Compound	Space group	Method	Remark	Result	experiment
AlB2-type titanium diboride	P6/mmm	PET-MAD-S 1.6 (machine-learned potential)	-	volume per atom 8.5 Å³/atom	volume 8.55 Å³/atom (diffraction)
Ta2NbSe12I	P-421c	DFT (r2SCAN)	-	volume per atom 28.4 Å³/atom	-
VPb2Br6	C2/m	rVV10	-	lowest ω_opt(Γ) (< 0 if imaginary) 34.13 1/cm	-
ordered PbS0.4Te0.6	C2/m	DFT (PBEsol)	doubtful: it relaxed to a cell whose proportions differ from the given one's by over 8%	lowest ω_opt(Γ) (< 0 if imaginary) 30.89 1/cm	-
Sc4Hf2TaWOs8	P4/mmm	DFT (r2SCAN)	-	lowest principal value of ρe-ph at 300 K from the r2SCAN functional 6.34 μΩ·cm; r2SCAN electrical resistivity anisotropy ratio (max/min) 1.02; electrical resistivity due to phonon scattering at 77 K, calculated with Ziman's formula and the r2SCAN functional 0.98 μΩ·cm; phonon-limited temperature coefficient of resistivity α (r2SCAN, 300 K) 0.364 % per K; electron momentum relaxation time at 300 K (Drude model) 53.8 fs; plasma energy ħω_p (r2SCAN) 3.76 eV	-
ordered ZnSe0.5Te0.5	P4/mmm	PET-OMat-S (machine-learned potential)	-	volume per atom 21.9 Å³/atom	-
C7H6NNaO3S2	P2_12_12_1	hybrid DFT (HSE06)	-	calculated monolayer band gap 3.53 eV	-
NaMgSbCl6	P-31c	r2SCAN+rVV10	-	average atomic basin volume of sodium from Bader analysis 9.5 Å3; average atomic basin volume of magnesium from Bader analysis 5.5 Å3; average atomic basin volume of antimony from Bader analysis 18.5 Å3; average atomic basin volume of chlorine from Bader analysis 32.0 Å3	-
AlInTe3	P2_1/c	r2SCAN+D4	-	ΔEf -0.45 eV per atom	-
SrLaReN4	P21/m	DFT (r2SCAN)	-	hole eff. mass (b direction) 7.0 m0; effective mass of holes at 12° to the c-axis 7.2 m0; hole eff. mass (12° from bc-plane normal) 9.8 m0	-
La3Ga2Ge3	Cmcm	DFT (r2SCAN)	-	zz component of the Ga electric-field-gradient tensor in its principal axis system 4.15 ×10²¹ V/m²; Ga-site field-gradient asymmetry parameter 0.68; magnitude of CQ(Ga) 17.2 MHz; highest NQR transition frequency for Ga 9.21 MHz	-
OsLa6CaI12	R-3	r2SCAN+rVV10	-	average Ca Bader charge 1.51 e; average La Bader charge 1.58 e; average Os Bader charge -2.58 e; average I Bader charge -0.70 e	-
InCu2Yb2	P4/mbm	DFT (r2SCAN)	-	spectral width of the hyperbolic regime 0.00 eV; mean imaginary dielectric constant ε₂ due to interband transitions at wavelengths of 800 to 2500 nm 50	-
CuRhCoHf	Pmmm	DFT (r2SCAN)	-	bulk modulus K 186 GPa	-
full-Heusler GaVRu2	-	HSE06+SOC	-	intrinsic electron or hole concentration at 300 K 1.6e+19 cm⁻³; intrinsic electron or hole concentration at 600 K 3.8e+19 cm⁻³; intrinsic electron or hole concentration at 900 K 7.6e+19 cm⁻³	-
Pu3InLi3S8	R-3m	DFT (r2SCAN)	-	magnetic moment 0.93 Bohr magnetons per atom	-